Calculated properties

Gd3Sn7 (Cmmm) by r²SCAN -> hull distance 7 meV atom⁻¹, E_coh 4.04 eV atom⁻¹, DOS at the Fermi level 0.40 per eV per atom, bare Sommerfeld coefficient 9.4 mJ/(mol K²), density 8.20 g/cc, ΔHf (incl. SOC) -0.553 eV atom⁻¹
Ca3PtZn8 (R-3m) by r²SCAN -> hull distance 1 meV atom⁻¹, E_coh 2.40 eV atom⁻¹, DOS at the Fermi level 0.41 per eV per atom, bare Sommerfeld coefficient 11.8 mJ/(mol K²), density 6.44 g/cc, ΔHf (incl. SOC) -0.423 eV atom⁻¹
tetragonal Mn2Sb (P4/nmm) by r²SCAN -> hull distance 0.0 meV atom⁻¹, E_coh 3.17 eV atom⁻¹, DOS at the Fermi level 0.53 per eV per atom, bare Sommerfeld coefficient 3.75 mJ/(mol K²), density 6.80 g/cc, ΔHf (incl. SOC) -0.168 eV atom⁻¹; vs measured: density = 7 g/cm³ (tetragonal, 298 K), formation enthalpy = -27.6 kJ/mol, or -0.09535 eV/atom (powder, 298 K, high-temperature direct synthesis calorimetry)
MoNiPt (Imm2) by r²SCAN -> hull distance 10 meV atom⁻¹, E_coh 5.56 eV atom⁻¹, DOS at the Fermi level 0.64 per eV per atom, bare Sommerfeld coefficient 4.53 mJ/(mol K²), density 14.17 g/cc, ΔHf (incl. SOC) -0.231 eV atom⁻¹
Eu3AsSe2 (Immm) by r2SCAN+rVV10 -> hull distance 0.0 meV atom⁻¹, E_coh 4.68 eV atom⁻¹, DOS at the Fermi level 1.25 per eV per atom, bare Sommerfeld coefficient 17.64 mJ/(mol K²), density 6.87 g/cc
LuMnRh2 (Fm-3m) by r²SCAN -> hull distance 0.0 meV atom⁻¹, E_coh 5.34 eV atom⁻¹, DOS at the Fermi level 0.50 per eV per atom, bare Sommerfeld coefficient 4.76 mJ/(mol K²), density 11.13 g/cc
Sr2Ir3In5 (Cmc21) by r²SCAN -> hull distance 60 meV atom⁻¹, E_coh 4.10 eV atom⁻¹, DOS at the Fermi level 0.47 per eV per atom, bare Sommerfeld coefficient 11.1 mJ/(mol K²), density 9.74 g/cc, ΔHf (incl. SOC) -0.390 eV atom⁻¹
Y3Co2Ga9 (Immm) by r²SCAN -> hull distance 30 meV atom⁻¹, E_coh 3.93 eV atom⁻¹, DOS at the Fermi level 0.19 per eV per atom, bare Sommerfeld coefficient 6.3 mJ/(mol K²), density 7.00 g/cc
AlTa3S6 (P63/mcm) by r²SCAN -> hull distance 0.0 meV atom⁻¹, E_coh 5.77 eV atom⁻¹, DOS at the Fermi level 0.03 per eV per atom, bare Sommerfeld coefficient 0.7 mJ/(mol K²), density 7.28 g/cc, ΔHf (incl. SOC) -1.246 eV atom⁻¹
LaAu3Sb2 (P-1) by r²SCAN -> hull distance 84 meV atom⁻¹, E_coh 3.74 eV atom⁻¹, DOS at the Fermi level 0.15 per eV per atom, bare Sommerfeld coefficient 2.16 mJ/(mol K²), density 11.36 g/cc, ΔHf (incl. SOC) -0.527 eV atom⁻¹
CaAu4ZnIn2 (R-3m) by r²SCAN -> hull distance 74 meV atom⁻¹, E_coh 3.17 eV atom⁻¹, DOS at the Fermi level 0.30 per eV per atom, bare Sommerfeld coefficient 5.60 mJ/(mol K²), density 11.38 g/cc, ΔHf (incl. SOC) -0.415 eV atom⁻¹
Ba4MnP4 (P42/nmc) by r2SCAN+rVV10 -> hull distance 128 meV atom⁻¹, E_coh 4.04 eV atom⁻¹, DOS at the Fermi level 0.37 per eV per atom, bare Sommerfeld coefficient 7.74 mJ/(mol K²), density 4.33 g/cc
MgPtAg (C2/m) by r²SCAN -> hull distance 106 meV atom⁻¹, E_coh 3.92 eV atom⁻¹, DOS at the Fermi level 0.28 per eV per atom, bare Sommerfeld coefficient 2.01 mJ/(mol K²), density 11.11 g/cc, ΔHf (incl. SOC) -0.474 eV atom⁻¹
Ir6In5B2 (P-62m) by r²SCAN -> hull distance 26 meV atom⁻¹, E_coh 5.43 eV atom⁻¹, DOS at the Fermi level 0.55 per eV per atom, bare Sommerfeld coefficient 17.0 mJ/(mol K²), density 13.48 g/cc, ΔHf (incl. SOC) -0.256 eV atom⁻¹
La6RhIn3 (Pnnm) by r²SCAN -> hull distance 72 meV atom⁻¹, E_coh 4.16 eV atom⁻¹, DOS at the Fermi level 0.78 per eV per atom, bare Sommerfeld coefficient 18.4 mJ/(mol K²), density 6.76 g/cc
Sc6Sn2C (Fm-3m) by r²SCAN -> hull distance 39 meV atom⁻¹, E_coh 4.94 eV atom⁻¹, DOS at the Fermi level 0.89 per eV per atom, bare Sommerfeld coefficient 18.90 mJ/(mol K²), density 4.64 g/cc, ΔHf (incl. SOC) -0.687 eV atom⁻¹